Computed values

formula; symmetry; case; method; calculated electronic band gap [eV]; expt.
Na2LiSbSe4; I-4; -; AM05; 1.55; -
LiMoOsAl; F-43m; -1.2% biaxial strain parallel to (001); hybrid DFT (HSE06); 0.00; -
Sc2Ru4BCSi2; Amm2; -; hybrid DFT (HSE06); 0.00; -
BaNiS2; Cmcm; -; hybrid DFT (HSE06); 1.66; -
orthorhombic strontium uranate; -; -; hybrid DFT (HSE06); 4.04; -
LaSe2F; P-1; -; hybrid DFT (HSE06); 1.79; -
Hf2AsPS2; Imm2; -; hybrid DFT (HSE06); 0.00; -
Heusler Ru2TiSi; -; -; HSEsol; 0.63; band gap 0.24 eV (polycrystal)